Simulation summary

Within DFT (PBEsol), CrB-type VB (Cmcm) (+1.2% biaxial strain in the (100) plane) is found to have a mean atomic volume of 9.0 Å³/atom. As measured, unstrained VB (Cmcm) has a volume of 9.16 Å³/atom (295 K, diffraction).

Within r2SCAN meta-GGA, Mg5Ni6Ge (Immm, no. 71) is found to have a nickel 3d occupation number per atom of 9.1, a centroid of the occupied Ni 3d PDOS (E_F = 0) of -1.79 eV, a germanium 4s occupation number per atom of 1.5, a centroid of the occupied Ge 4s PDOS (E_F = 0) of -9.71 eV, a germanium 4p occupation number per atom of 3.6 and a centroid of the occupied Ge 4p PDOS (E_F = 0) of -4.31 eV.

Within r²SCAN+rVV10 with HSE06 band edges, Fm-3m Cu(100) on Pnma CaZrO3(010) (remark: this method failed a lab check: a barrier's change between two metals on one substrate) is found to have an electron injection barrier of 2.15 eV and a hole injection barrier of 3.48 eV.

Within r²SCAN+rVV10, Sr3Pd4Bi2Sb2 (P-3m1, no. 164) is found to have a calculated band gap of 0.00 eV.

the CsPbBi (110) surface (C222_1, no. 20) was studied in r2SCAN meta-GGA, where its specific surface energy equals 0.18 J m-2.

Sr3AgSbO6 (R-3c, no. 167) was studied in r2SCAN meta-GGA, where its band gap pressure coefficient equals 32.2 meV/GPa, its calculated dE_g/d ln V equals -3.29 eV, its calculated direct band gap deformation potential ∂E_g,dir/∂ln V equals -3.52 eV and its inverse volume compressibility equals 102 GPa.

VNi15In4 (P4/mmm, no. 123) was studied in r2SCAN meta-GGA, where its average net Bader charge per V atom equals 1.16 e, its average net Bader charge per Ni atom equals -0.22 e and its average net Bader charge per In atom equals 0.54 e.

TiNi2Pt (P4/mmm, no. 123) was studied in r2SCAN meta-GGA (remark: doubtful: the average over energy may be far from the value at the Fermi level itself, and can even change the other way), where its DOS near E_F (about ±0.2 eV) equals 0.289 states/eV per atom.

Within HSE06 hybrid DFT, an interstitial N atom neighboring an interstitial N atom in monoclinic HfO2 (remark: the host may rearrange around N_i–N_i(-4); N_i–N_i(-4) may not be converged) is found to have a metastable (3−/4−) thermodynamic transition level above the valence band edge of 3.77 eV and a metastable (3−/4−) thermodynamic transition level below the conduction band edge of 1.92 eV.

zinc-blende CdSe (F-43m) was studied in r²SCAN+rVV10, where its mean linear thermal expansivity at 1000 K equals 3.3 10⁻⁶/K and its mean linear thermal expansivity at 1300 K equals 3.4 10⁻⁶/K.

Y3C (Immm, no. 71) was studied in rev-vdW-DF2, where its magnetic moment equals 0.00 μ_B/atom.

Within r2SCAN meta-GGA, the NbWTc2 (221) surface (Fm-3m, no. 225) is found to have a specific surface energy of 3.02 J m-2.

Within HSE06 with spin–orbit coupling, p-type conduction in Sn2O3 (R-3, no. 148) is found to have a (S²σ/τ)_max at T = 600 K subject to abs(S) ≥ 100 μV/K of 9.5 ×10¹⁰ W/(m K² s) and a (S²σ/τ)_max at T = 900 K subject to abs(S) ≥ 100 μV/K of 24 ×10¹⁰ W/(m K² s).

Within r2SCAN meta-GGA, Sr2Zn3(PO4)2(TeO3)2 (P2_1/c, no. 14) is found to have an average net Bader charge per Sr atom of 1.69 e, an average net Bader charge per Zn atom of 1.39 e, an average net Bader charge per P atom of 3.86 e, an average net Bader charge per Te atom of 2.38 e and an average net Bader charge per O atom of -1.43 e.

Within r2SCAN meta-GGA, BaPdAgSn2 (I-4m2) is found to have a small-sphere absorption in water over the 400–700 nm range of 24 μm²/μm³ and a small-sphere absorption in water over the 700–1350 nm range of 8.4 μm²/μm³.

PrRe4Si2 (Cmmm, no. 65) was studied in r2SCAN meta-GGA, where its modulus of rigidity (G) equals 118 GPa, its tensile modulus equals 290 GPa, its Poisson's ratio ν equals 0.23, its density equals 13 g/cc, its inverse volume compressibility equals 177 GPa and its universal elastic anisotropy index equals 0.35.

P-type conduction in Zn4O3S (I-42m, no. 121) was studied in r²SCAN with spin–orbit coupling, where its S at carrier concentration 1e+18 cm⁻³ and T = 300 K equals 674 μV/K, its S at carrier concentration 1e+19 cm⁻³ and T = 300 K equals 476 μV/K, its S at carrier concentration 1e+20 cm⁻³ and T = 300 K equals 281 μV/K and its S at carrier concentration 1e+21 cm⁻³ and T = 300 K equals 112 μV/K.

Within r2SCAN meta-GGA, La4Sn2O (P2_1/m, no. 11) is found to have a calculated band gap of 0.00 eV.

Within PBEsol+D3, Al2BAs3 (Imm2, no. 44) is found to have a mean atomic volume of 19.3 Å³/atom.

Within AM05, TaNb (Cmme, no. 67) is found to have a heat of formation of 0.00 eV atom⁻¹.

Within HSE06 with spin–orbit coupling, electrons in Ca2(BO3)Cl (P21/c) is found to have a S at carrier concentration 1e+18 cm⁻³ and T = 600 K of -490 μV/K, a S at carrier concentration 1e+19 cm⁻³ and T = 600 K of -295 μV/K and a S at carrier concentration 1e+20 cm⁻³ and T = 600 K of -127 μV/K.

MgPbSnS3 (P3m1, no. 156) was studied in r2SCAN meta-GGA, where its C13 equals 47.19 GPa, its C33 equals 106.3 GPa, its C44 equals 43.82 GPa, its Voigt-Reuss-Hill Poisson ratio ν_VRH equals 0.282, its polycrystalline longitudinal sound velocity equals 4.491 km/s and its transverse sound velocity v_t of the polycrystalline aggregate equals 2.476 km/s.

Within optB88-vdW, D023 ZrAl3 is found to have a heat of formation of -0.50 eV atom⁻¹. Measurements on it find a formation enthalpy of -196 kJ/mol (Knudsen effusion).

A Ge atom occupying an Al lattice site in theta-AlF3 (2c position, (x, y, z) = (0.25, 0.25, 0.09), growth chemical potentials minimizing the defect's E_form) was studied in r²SCAN with HSE06 band edges, where its formation energy (charge +1, Fermi level at VBM) equals -4.40 eV and its formation energy (charge -1, Fermi level at VBM) equals 7.28 eV.

CaLaZn4 (Imm2, no. 44) was studied in r2SCAN meta-GGA, where its average Bader volume of Ca equals 14.8 Å3, its average Bader volume of La equals 24.2 Å3 and its average Bader volume of Zn equals 22.6 Å3.

Zn2MnTe3 (Cc) was studied in r²SCAN+rVV10 and PBEsol+U, where its largest longitudinal piezoelectric stress constant equals 0.04 C/m2, its maximum d_33 over all directions equals 0.8 pC/N, its maximum shear piezoelectric response d_shear equals 1.8 pC/N, its magnitude of d_h equals 0.1 pC/N, its maximum longitudinal g coefficient equals 8.9 mV m/N and its largest electromechanical coupling k_t² equals 0.0 %.

Within r²SCAN+rVV10 shifted to the HSE06 gap, Pb2CdO2IBr (Cm, no. 8) is found to have a zero-frequency electronic refractive index of 2.31, an optical dielectric constant of 5.35, a refractive index at 589 nm of 2.43, a long-wavelength birefringence of 0.108, a Δn at 589 nm of 0.134 and an Abbe number of 14.

Within r2SCAN meta-GGA, Y3Ag4SnS8 (R-3m) is found to have a V_zz(Y) of 2.64 ×10²¹ V/m², a η_Q(Y) of 0.27, a V_zz(Sn) of 0.73 ×10²¹ V/m² and a η_Q(Sn) of 0.00.

Within r²SCAN+rVV10, BaZnInBi2 (C2/m) is found to have a barium 5p occupation number per atom of 6.0, a centroid of the occupied Ba 5p PDOS (E_F = 0) of -14.51 eV, a zinc 3d occupation number per atom of 10, a centroid of the occupied Zn 3d PDOS (E_F = 0) of -7.56 eV, an indium 5s occupation number per atom of 1.4 and a centroid of the occupied In 5s PDOS (E_F = 0) of -5.47 eV.

The (10-10) surface of HgCdTe2 (P3m1) (ending in half a plane of HgTe over CdTe, from the bulk band edges) was studied in HSE06 hybrid DFT, where its CBM depth below vacuum equals 4.79 eV.

Within r2SCAN meta-GGA, TlNiPaS3 (Cmcm, no. 63) is found to have an average net Bader charge per Tl atom of 0.67 e, an average net Bader charge per Ni atom of 0.28 e, an average net Bader charge per Pa atom of 2.19 e and an average net Bader charge per S atom of -1.05 e.

Co2PdTa4S12 (C2/m, no. 12) was studied in r²SCAN+rVV10, where its mean atomic volume equals 18.9 Å³/atom.